Simulation summary

formula, symmetry, case, functional, remark, result, measured
Na, Im-3m, -, PBE, -, atomic volume 36.5 Å3/atom, "volume = 37.71 Å³/atom (5 K, diffraction)"
triiron silicide (Fe3Si), No. 221, "double counting: fixed, kelvin: 1200", PBEsol+DMFT at 1200 K with a fixed double counting, -, magnetic-ion PDOS normalized to the total DOS at the poorer DMFT gap edge (0 when the gap is absent or determined by a wide band) 0.0 %, -
CoGa3, No. 123, -, WC, -, density of states N(E) averaged over approximately E_F ± 0.2 eV 0.489 states/eV per atom; ⟨v_F⟩ 6.158 10⁵ m/s, -
Cu3Au-type MgPt3, -, -, r2SCAN, -, magnetic moment 0.00 Bohr magnetons per atom, -
cesium tetrabromomercurate (Cs2HgBr4), No. 62, -, HSE06, -, calculated E_g^dir 3.52 eV, -
Ta3W3B2P4, No. 38, spin polarisation off, PBE, -, ρ 12.45 g cm⁻³; atomisation energy per atom 6.95 eV atom⁻¹; N(E_F) 0.35 per eV per atom, -
NaLaRuH6, No. 216, -, PBE, -, ρ 4.57 g cm⁻³; decomposition energy ΔE_d (compound minus competing phases) -139 meV per atom; atomisation energy per atom 3.35 eV atom⁻¹, -
Ge grown at 850 °C and doped with Ga to 10^20 cm⁻³, -, -, "HSE (25% exact exchange in Si, 33% in Ge)", -, acceptor transition level relative to the VBM 0.00983 eV, -
Mn7TaO12, No. 204, "double counting: following, kelvin: 600", "PBEsol+DMFT at 600 K, paramagnetic", -, PM-state E_gap (DMFT) 0.0 eV; largest long-lived local moment along one axis in paramagnetic DMFT 4.8 μ_B; largest DMFT instantaneous local moment m_inst along the spin quantisation axis 4.81 μ_B, -
ordered Cs0.5Na0.5H, No. 63, -, r2SCAN, -, magnetic moment 0.00 Bohr magnetons per atom, -
LiBa2IO6, Fm-3m, -, r2SCAN, -, ρ 6.08 g cm⁻³; decomposition energy ΔE_d (compound minus competing phases) -43 meV per atom; atomisation energy per atom 4.42 eV atom⁻¹, -
rhombohedral yttrium oxyfluoride, -, under 5 GPa pressure, SevenNet-0 (machine-learned potential), -, atomic volume 13.0 Å3/atom, YOF (R-3m) at ambient pressure: volume = 13.10 Å³/atom (diffraction)
Na2MoO3S, No. 11, -, r²SCAN+rVV10, -, lowest optical phonon frequency at Γ 49 cm-1; maximum phonon frequency ω_max at Γ (with NAC) 940 cm-1, -
Sn2P2Se6, P21/c, -, HSE06, -, calculated E_g^dir 1.87 eV, band gap = 1.73 eV (single crystal)
B1 cadmium oxide, -, "uniaxially strained by +2.4% along [111], zero transverse strain", PBE+D3(BJ), -, calculated bandgap energy 0.00 eV, unstrained CdO (Fm-3m): optical gap = 2.5 eV (direct)
Cs2Zn8O9 (0001) surface, No. 166, -, r²SCAN+rVV10, -, valence band maximum below the vacuum level 2.06 eV, -
vacancy-ordered double perovskite cesium hexabromostannate, No. 225, -, r2SCAN, -, calculated bandgap energy 1.83 eV, -
KNaCu2O4, No. 63, -, r²SCAN+rVV10, -, ρ 4.00 g cm⁻³; decomposition energy ΔE_d (compound minus competing phases) 19 meV per atom; atomisation energy per atom 3.88 eV atom⁻¹, -
In2Al2PAs3, Cm, -, PBEsol, -, calculated E_g^dir 0.817 eV, -
calcium hydroxide (Ca(OH)2), No. 164, orbitals: Ca H O, r²SCAN+rVV10, -, area-normalized exfoliation energy 29.2 meV Å⁻²; Ca s contribution to the monolayer valence band maximum 0.0 %; Ca d-projected weight of the highest occupied states in a free-standing layer 0.0 %; H s contribution to the monolayer valence band maximum 0.0 %; O s contribution to the monolayer valence band maximum 0.0 %; O p contribution to the monolayer valence band maximum 99 %, -
WPt2Zn, No. 123, -, r2SCAN, -, ρ 17.96 g cm⁻³; decomposition energy ΔE_d (compound minus competing phases) 37 meV per atom; atomisation energy per atom 5.61 eV atom⁻¹; N(E_F) 0.48 per eV per atom, -
Zr2BeN, No. 63, -, r2SCAN, -, K_0 166 GPa, -
In2MoO6 (001) surface, No. 136, t_film = 19.3 Å, PET-MAD-S 1.6 (machine-learned potential), -, specific surface energy 1.43 J/m2, -
gallium arsenate (GaAsO4), No. 20, -, HSE06, -, calculated E_g^dir 5.41 eV, -
SrCuSn2Ge, I4mm, -, PBEsol with the coupling to phonons, -, electronic specific heat coefficient γ 3.68 mJ/(mol K²), -
Cs2SnBr3I3, R3m, -2% biaxial strain in the (11-20) plane, PBEsol, -, reciprocal of the direction-averaged inverse hole effective mass 0.584 m_e; energy difference ΔE with respect to the unstrained lattice 2.357 meV per atom; average in-plane stress (σ_xx + σ_yy)/2 (tensile > 0) -0.469 GPa, -
LiLu5S8, P-1, -, r2SCAN, -, ρ 5.94 g cm⁻³; atomisation energy per atom 5.58 eV atom⁻¹, -
SrCuO2, No. 63, -, PBE, -, ρ 5.16 g cm⁻³; decomposition energy ΔE_d (compound minus competing phases) -17 meV per atom; atomisation energy per atom 4.56 eV atom⁻¹, "density = 5.32 g/cm³ (single crystal, X-ray density)"
TaTiRu2, No. 123, -, MACE-MPA-0 (machine-learned potential), without LO-TO splitting, highest-frequency Γ mode without LO–TO splitting 269 cm-1, -
SrLuAuTe3, Cmcm, -, HSE06, -, calculated E_g^dir 1.50 eV, -
dolomite (CaMgC2O6), -, under 9 GPa pressure, PBEsol, -, atomic volume 9.8 Å3/atom, CaMgC2O6 (R-3) at ambient pressure: volume = 10.65 Å³/atom (diffraction)
Li4BeTeBr4, No. 156, -, r2SCAN, -, decomposition energy ΔE_d (compound minus competing phases) 33 meV per atom, -